Calculated properties

With rVV10, we obtain for 1T-PdSe$_{2}$ (at 4 GPa) an average volume per atom of 20.0 Å³ per atom. As measured, PdSe2 (Pbca) at ambient pressure has a volume of 21.20 Å³/atom (diffraction). With HSE06 hybrid DFT, we obtain for Ir2 Nb1 Sb2 Sc1 [Pmn2$_{1}$, no. 31] a calculated energy band gap of 1.03 eV. With GGA-PBEsol, we obtain for O2 Si1 [Ama2, no. 40] (remark: doubtful: two programs disagree under PBEsol) a mean coefficient of linear thermal expansion at room temperature of 18.61 ×10⁻⁶ K⁻¹. Experimentally, O2 Si1 (amorphous) has a linear thermal expansion coefficient of 0.5 10⁻⁶/K (298 K). Calculations on K2Os(NO)(NO2)2Cl3 [P21/m] with r2SCAN meta-GGA yield a calculated E$_{g}$^dir of 2.75 eV and a calculated band-gap energy (incl. SOC) of 2.59 eV.